According to r2SCAN+rVV10, Br$_{5}$Hg$_{5}$Sb$_{2}$ [#2] has a formation energy relative to the convex hull of 112 meV per atom, an atomization energy per atom of 1.70 eV per atom, a total density of states (TDOS) at E$_{F}$ of 0.12 per eV per atom, a Sommerfeld constant without mass enhancement of 3.4 mJ/(mol K²), a theoretical density of 7.56 g/cm3 and a formation energy per atom including spin-orbit coupling of -0.295 eV per atom.
According to PBEsol+DMFT, CuTiZr$_{2}$ [#123] (+1% biaxial strain in the (100) plane) has a coefficient of the T-linear term in the electronic heat capacity of 7.424 mJ/(mol K²).
According to DFT-r2SCAN, Pd$_{4}$PtSc [#65] has a formation energy relative to the convex hull of 0.0 meV per atom, an atomization energy per atom of 5.01 eV per atom, a total density of states (TDOS) at E$_{F}$ of 0.89 per eV per atom, a Sommerfeld constant without mass enhancement of 12.54 mJ/(mol K²), a theoretical density of 11.91 g/cm3 and a formation energy per atom including spin-orbit coupling of -0.648 eV per atom.
According to DFT-r2SCAN, Ge$_{2}$Rh$_{4}$Si$_{2}$Zr$_{3}$ [#71] has a formation energy relative to the convex hull of 0.0 meV per atom, an atomization energy per atom of 6.12 eV per atom, a total density of states (TDOS) at E$_{F}$ of 0.48 per eV per atom, a Sommerfeld constant without mass enhancement of 12.5 mJ/(mol K²) and a theoretical density of 8.37 g/cm3.
According to DFT-r2SCAN, AuMg$_{8}$Zn$_{2}$ [#12] has a formation energy relative to the convex hull of 38 meV per atom, an atomization energy per atom of 1.99 eV per atom, a total density of states (TDOS) at E$_{F}$ of 0.29 per eV per atom, a Sommerfeld constant without mass enhancement of 7.5 mJ/(mol K²), a theoretical density of 3.99 g/cm3 and a formation energy per atom including spin-orbit coupling of -0.171 eV per atom.
At the r2SCAN+rVV10 level, Cl$_{6}$La$_{2}$Rb [#15] shows a formation energy relative to the convex hull of 56 meV per atom, an atomization energy per atom of 4.51 eV per atom, a total density of states (TDOS) at E$_{F}$ of 0.11 per eV per atom, a Sommerfeld constant without mass enhancement of 2.43 mJ/(mol K²) and a theoretical density of 3.39 g/cm3.
At the DFT-r2SCAN level, BiGa$_{3}$In$_{2}$ [#12] shows a formation energy relative to the convex hull of 112 meV per atom, an atomization energy per atom of 2.52 eV per atom, a total density of states (TDOS) at E$_{F}$ of 0.38 per eV per atom, a Sommerfeld constant without mass enhancement of 5.34 mJ/(mol K²), a theoretical density of 7.00 g/cm3 and a formation energy per atom including spin-orbit coupling of 0.087 eV per atom.
At the DFT-r2SCAN level, Hf3RuAl3Si2 [P-62m] shows a formation energy relative to the convex hull of 76 meV per atom, an atomization energy per atom of 5.75 eV per atom, a total density of states (TDOS) at E$_{F}$ of 0.55 per eV per atom, a Sommerfeld constant without mass enhancement of 11.61 mJ/(mol K²), a theoretical density of 8.68 g/cm3 and a formation energy per atom including spin-orbit coupling of -0.694 eV per atom.
At the PBEsol+DMFT level, Ni$_{4}$P$_{2}$Ti [#136] shows a coefficient of the T-linear term in the electronic heat capacity of 22.652 mJ/(mol K²).
At the DFT-r2SCAN level, BeTe [#216] shows a vibrational entropy at 50 K of 6.0 J/(mol K), a vibrational entropy at 100 K of 17.8 J/(mol K), a vibrational entropy at 200 K of 37.4 J/(mol K), a vibrational entropy at 298 K of 52.6 J/(mol K), a vibrational entropy at 600 K of 84.0 J/(mol K) and a vibrational entropy at 1000 K of 108.6 J/(mol K).
At the PBEsol+DMFT level, AlCoHf$_{4}$ [#97] shows a coefficient of the T-linear term in the electronic heat capacity of 11.700 mJ/(mol K²).
According to PET-OMat, harmonic, on a structure that the potential relaxed and DFT didn't, MnCo2CuInSi [P3m1] has a first phononic band gap edge ratio from a machine-learned interatomic potential (upper/lower, 1 when there is no gap) of 1, a MLIP zero-point energy E$_{ZPE}$ of 36.7 meV per atom and a vibrational contribution to the entropy at T = 298 K (ML potential) of 181.2 J/(mol K).
According to r2SCAN+U, Co$_{2}$O$_{4}$Si [#62] has a vibrational entropy at 50 K of 4.9 J/(mol K), a vibrational entropy at 100 K of 24.5 J/(mol K), a vibrational entropy at 200 K of 74.2 J/(mol K), a vibrational entropy at 298 K of 119.0 J/(mol K), a vibrational entropy at 600 K of 218.4 J/(mol K) and a vibrational entropy at 1000 K of 301.7 J/(mol K). Measurements on it find a standard entropy of 142.6 J/(mol K) (olivine, single crystal, 298.15 K, integration of adiabatic calorimetry heat capacity).
At the DFT-r2SCAN level, CSe$_{5}$Zr$_{4}$ [#12] shows a formation energy relative to the convex hull of 60 meV per atom, an atomization energy per atom of 5.74 eV per atom, a total density of states (TDOS) at E$_{F}$ of 0.35 per eV per atom, a Sommerfeld constant without mass enhancement of 8.3 mJ/(mol K²) and a theoretical density of 5.96 g/cm3.
At the DFT-r2SCAN level, Ca$_{8}$ClP$_{5}$ [#82] shows a constant-volume heat capacity (Cv, 50 K) of 77 J/(mol K), a constant-volume heat capacity (Cv, 100 K) of 202 J/(mol K), a constant-volume heat capacity (Cv, 200 K) of 298 J/(mol K), a constant-volume heat capacity (Cv, 298 K) of 325 J/(mol K), a constant-volume heat capacity (Cv, 600 K) of 343 J/(mol K) and a constant-volume heat capacity (Cv, 1000 K) of 347 J/(mol K).
At the PBEsol+DMFT level, CN$_{4}$Nb$_{4}$Ta [#187] shows a coefficient of the T-linear term in the electronic heat capacity of 6.56 mJ/(mol K²).
At the PBEsol+DMFT level, Pt2Co [I4/mmm] shows a coefficient of the T-linear term in the electronic heat capacity of 45.90 mJ/(mol K²).
At the PET-OMAD-S (machine-learned potential) level, Cd2SnS3 [P-3m1] shows a lowest zone-centre optic mode frequency (negative when imaginary) of 66.46 cm^-1, a mean linear thermal expansivity at 300 K of 23.21 ×10⁻⁶ K⁻¹, an in-plane (⊥ c) coefficient of linear thermal expansion at 300 K of 12.30 ×10⁻⁶ K⁻¹, a linear expansion coefficient α$_{∥c}$ at 300 K of 45.05 ×10⁻⁶ K⁻¹, a thermodynamic Grüneisen parameter γ$_{th}$ at 300 K of 2.564 and an isobaric heat capacity at 300 K of 151.56 J/(mol K).
According to PBEsol+DMFT, LaRh2Si2N [I4/mmm] has a coefficient of the T-linear term in the electronic heat capacity of 4.962 mJ/(mol K²).
According to DFT-r2SCAN, Al$_{11}$La$_{3}$ [#71] has a formation energy relative to the convex hull of 0.0 meV per atom, an atomization energy per atom of 4.08 eV per atom, a total density of states (TDOS) at E$_{F}$ of 0.25 per eV per atom, a Sommerfeld constant without mass enhancement of 8.4 mJ/(mol K²) and a theoretical density of 4.03 g/cm3.
According to DFT-r2SCAN, OSr [#194] has an entropy at 298.15 K of 53.50 J/(mol K). Measurements on OSr (Fm-3m) find a standard entropy of 54.4 J/(mol K) (298.15 K, evaluated compilation).
According to DFT-r2SCAN, AlCoMn$_{2}$ [#216] has a vibrational entropy at 50 K of 3.6 J/(mol K), a vibrational entropy at 100 K of 21.2 J/(mol K), a vibrational entropy at 200 K of 64.0 J/(mol K), a vibrational entropy at 298 K of 97.6 J/(mol K), a vibrational entropy at 600 K of 162.8 J/(mol K) and a vibrational entropy at 1000 K of 213.2 J/(mol K).
According to DFT-r2SCAN, Ag$_{4}$SbSe [#123] has a formation energy relative to the convex hull of 87 meV per atom, an atomization energy per atom of 2.75 eV per atom, a total density of states (TDOS) at E$_{F}$ of 0.17 per eV per atom, a Sommerfeld constant without mass enhancement of 2.34 mJ/(mol K²), a theoretical density of 7.84 g/cm3 and a formation energy per atom including spin-orbit coupling of 0.009 eV per atom.
According to DFT-r2SCAN, CoIr4Al5 [P4/mmm] has a formation energy relative to the convex hull of 6 meV per atom, an atomization energy per atom of 6.07 eV per atom, a total density of states (TDOS) at E$_{F}$ of 0.16 per eV per atom, a Sommerfeld constant without mass enhancement of 3.7 mJ/(mol K²), a theoretical density of 12.27 g/cm3 and a formation energy per atom including spin-orbit coupling of -0.927 eV per atom.